DFT results

We ran rev-vdW-DF2 on GeH<sub>3</sub>I (No. 36) and found that its magnetic moment is 0.0 μB per atom. We ran r²SCAN+rVV10 on RbCa2Ta3O10 (P4/mmm) and found that its computed band-gap energy is 2.7 eV. When GdRu4Sn6 (I-42m) is calculated with r2SCAN, the maximum local magnetic moment is 7.10 μB, the saturation magnetisation μ_0M_s is 0.36 T, the magnitude of the spin polarization at the Fermi level is 3 % and the energy gain of the FM state over the most stable alternative spin configuration is -4 meV per magnetic atom. We ran r²SCAN+rVV10 on NaGeH(OH) (R-3m) and found that its conduction-band density of states effective mass is 0.31 mₑ, its electron effective mass in the lightest direction is 0.07 mₑ, its m*<sub>e</sub> along the heaviest axis is 17.72 mₑ, its vertical energy gap from the conduction band edge to the next band up is 2.55 eV, its hole density-of-states effective mass is 1.74 mₑ and its hole effective mass in the lightest direction is 0.28 mₑ. We ran r2SCAN on PtAl<sub>2</sub>MoO<sub>6</sub> (No. 65) and found that its crystallographic density D<sub>x</sub> is 7.61 g cm⁻³, its E<sub>compound</sub> − E<sub>competing</sub> phases is 266 meV atom⁻¹, its cohesive energy E<sub>c</sub> is 5.79 eV/atom and its electronic density of states at the Fermi level N(E<sub>F</sub>) is 0.12 per eV per atom. We ran PBEsol, quasi-harmonic to first order on PrBr (No. 194) and found that its average linear thermal expansion coefficient at 300 K (PBEsol) is 22.7 ppm/°C and its PBEsol Grüneisen parameter γ at 300 K is 2.16. When rhombohedral RbGeI<sub>3</sub> (No. 160) is calculated with HSE06, the computed minimum direct band gap is 1.00 eV. When Cd<sub>6</sub>SeTe<sub>5</sub> (No. 10) is calculated with rSCAN (remark: doubtful), the DOS near E<sub>F</sub> (about ±0.4 eV) is 0.211 states/eV per atom. When NaBS<sub>2</sub>O<sub>8</sub> (No. 1) is calculated with r2SCAN, the magnetic moment is 0.0 μB per atom. When Na<sub>2</sub>PtAg<sub>3</sub> (No. 166) is calculated with r2SCAN, the volume per atom is 20 A^3/atom. We ran HSE06@PBE on B<sub>2</sub>PSb (No. 160) ((0001) in-plane biaxial strain of +2%) and found that its computed band-gap energy is 1.1 eV. We ran PET-OMat-S (machine-learned potential) on AlInMnNi (No. 123) (superlattice, 2/2 stacking) and found that its bulk modulus is 108 GPa. When Cu3PtTe2I3 (P-3m1) is calculated with r²SCAN+rVV10, the enthalpy of formation is -0.3 eV/atom. When HfB<sub>2</sub> (No. 191) (lattice parameters set to AlB<sub>2</sub> values) is calculated with PBEsol, the ab-plane electron-phonon resistivity at 300 K is 2.671 μΩ·cm, the phonon-induced electrical resistivity in the c direction at 300 K is 3.369 μΩ·cm, the λ<sub>e</sub>-ph is 0.098 and the mean free path of electrons at 300 K is 76.04 nm. Experimentally, unstrained HfB2 (P6/mmm) has a resistivity of 10 μΩ cm. Experimentally, unstrained HfB2 (hexagonal, P6/mmm) has a resistivity of 9 μΩ cm. When ScAlN<sub>2</sub> (No. 160) is calculated with PBEsol, the lowest Γ-point phonon frequency excluding acoustic modes (imaginary reported as negative) is 161.8 cm^-1, the average electronic part of the relative permittivity is 6.008, the static refractive index n(0) averaged over directions is 2.451 and the signed birefringence (n<sub>ε</sub> − n<sub>ω</sub>) is -0.055. When the (100) surface plane of La<sub>3</sub>Zn (No. 221) is calculated with r2SCAN, the surface formation energy is 0.8 J/m². When B<sub>8</sub>PN<sub>7</sub> (No. 156) is calculated with PET-OMAD-S (machine-learned potential), the ΔH<sub>mix</sub> relative to BN (P63mc) and BP (P63mc) is 297.9 meV atom⁻¹. We ran PBEsol on zinc-blende BAs (8 GPa) and found that its shear modulus (VRH average) is 138.6 GPa, its VRH Young's modulus is 327.8 GPa, its C11 is 315.4 GPa, its C12 is 100.4 GPa and its C44 is 164.2 GPa. When BAs (cubic, F-43m) at ambient pressure is measured, the Young's modulus is 388 GPa (single crystal) and the C44 is 149 GPa (single crystal, 298 K). When BAs (zinc blende, F-43m) at ambient pressure is measured, the shear modulus is 128 GPa (single crystal, from measured elastic constants), the C11 is 285 GPa (single crystal, surface acoustic waves and picosecond ultrasonics) and the C12 is 79.5 GPa (single crystal, from C11 and literature bulk modulus). We ran r2SCAN on rutile RhO<sub>2</sub> and found that its energy cost of O<sub>2</sub> loss is 2.53 eV per molecule and its mass of O<sub>2</sub> liberated in step 1 per unit mass of starting material is 5.9 %. We ran GFN1-xTB (tight binding) on SnSi<sub>3</sub> (No. 115) (+1.5% biaxial (001) strain at constant perpendicular cell length) and found that its E(ε) − E(0) is 5.545 meV atom⁻¹ and its avg. in-plane stress (+ = tension) is 2.406 GPa. When B<sub>3</sub>N<sub>2</sub>P (No. 119) ((100) in-plane biaxial strain of -2%) is calculated with PBEsol, the bulk modulus is 310 GPa. When HfSiC2 (R3m) (-2.4% biaxial strain in the (0001) plane) is calculated with r2SCAN, the lattice parameter a is 3.220 Å, the length of lattice vector c is 16.88 Å, the crystallographic density D<sub>x</sub> is 7.581 g cm⁻³, the mean NN distance is 1.951 Å, the min. Hf–1NN distance is 2.078 Å and the longest Hf bond length in the first coordination shell is 2.225 Å. We ran r2SCAN on Ca<sub>3</sub>CdPb<sub>2</sub> (No. 65) (spin-paired calculation) and found that its computed band-gap energy is 0.0 eV. We ran r²SCAN+U on KYCo2O5 (P4/mmm) and found that its magnetic moment is 0.0 μB per atom.